First-principles data

Formula  Space group  Theory  Remark  Result  lab value
glassy Si₀.₆₁Ba₀.₂₆La₀.₁₃O₁.₃₆₈N₀.₂₀₄  -  r2SCAN+rVV10  a learned potential made the glass  density 4.003 g/cm³; Young's modulus 66.342 GPa; mean coordination of the cations 5.244; mean bond length 2.218 Å; formation energy -2.942 eV/atom  -
tetragonal CeCo₂P₂  I4/mmm, tetragonal  DFT (PBEsol)  -  density 7.675 g/cm³; mean distance to the nearest neighbour 2.381 Å; lattice constant a 3.835 Å; lattice constant c 9.414 Å; mean distance from the Ce site to its 20 nearest neighbours 3.135 Å  a = 3.895, c = 9.604 Å
Heusler Pd₂MnGe  -  r2SCAN meta-GGA  -  density 9.55 g/cm³; energy above competing phases 63 meV/atom; cohesive energy 4.25 eV/atom; states at Fermi level 0.41 per eV per atom  -
tetragonal WMn₃Al₄Si₄  P4/mmm, tetragonal  r2SCAN meta-GGA  -  density 6.12 g/cm³; energy above competing phases 46 meV/atom; cohesive energy 4.48 eV/atom; states at Fermi level 0.13 per eV per atom  -